| Compound | Space group | Theory | Result | expt. |
|---|---|---|---|---|
| Ag2CuF8La | P-1, triclinic | r2SCAN+U | energy above the ground-state hull 76 meV/atom; Fermi-level density of states 0.40 per eV per atom; bare electronic specific heat coefficient γ 11.3 mJ/(mol K²); density 5.45 g/cm³ | - |
| Cr6Mn2V | C2/m, monoclinic | r²SCAN | energy above the ground-state hull 273 meV/atom; cohesive energy 3.34 eV per atom; Fermi-level density of states 0.62 per eV per atom; bare electronic specific heat coefficient γ 13.14 mJ/(mol K²); density 6.63 g/cm³ | - |
| La2In3SnTe6 | C2/m | r2SCAN+rVV10 | energy above the ground-state hull 118 meV/atom; cohesive energy 3.79 eV per atom; Fermi-level density of states 0.38 per eV per atom; bare electronic specific heat coefficient γ 10.7 mJ/(mol K²); density 6.08 g/cm³; formation energy with SOC -0.880 eV per atom | - |
| Ni8RhY3 | R-3m, rhombohedral | r²SCAN | energy above the ground-state hull 5 meV/atom; cohesive energy 4.99 eV per atom; Fermi-level density of states 0.72 per eV per atom; bare electronic specific heat coefficient γ 20.4 mJ/(mol K²); density 8.02 g/cm³ | - |
| Nb8Rh | I4/mmm, tetragonal | r²SCAN | energy above the ground-state hull 0.0 meV/atom; cohesive energy 6.48 eV per atom; Fermi-level density of states 0.78 per eV per atom; bare electronic specific heat coefficient γ 16.47 mJ/(mol K²); density 8.95 g/cm³ | - |
| InIrZn | Pmmm, orthorhombic | r²SCAN | energy above the ground-state hull 9 meV/atom; cohesive energy 3.95 eV per atom; Fermi-level density of states 0.27 per eV per atom; bare electronic specific heat coefficient γ 1.92 mJ/(mol K²); density 10.86 g/cm³; formation energy with SOC -0.267 eV per atom | - |
| Ca3Cu2 | P4/mbm | r²SCAN | energy above the ground-state hull 41 meV/atom; cohesive energy 2.86 eV per atom; Fermi-level density of states 0.82 per eV per atom; bare electronic specific heat coefficient γ 9.70 mJ/(mol K²); density 3.14 g/cm³ | - |
| Ti3Ir | Fm-3m | r²SCAN | energy above the ground-state hull 0.0 meV/atom; cohesive energy 5.92 eV per atom; Fermi-level density of states 0.55 per eV per atom; bare electronic specific heat coefficient γ 5.16 mJ/(mol K²); density 8.92 g/cm³; formation energy with SOC -0.626 eV per atom | Ti3Ir (Pm-3n): Sommerfeld coefficient = 22.48 mJ/(mol K²) (from the heat capacity, on a polycrystal) |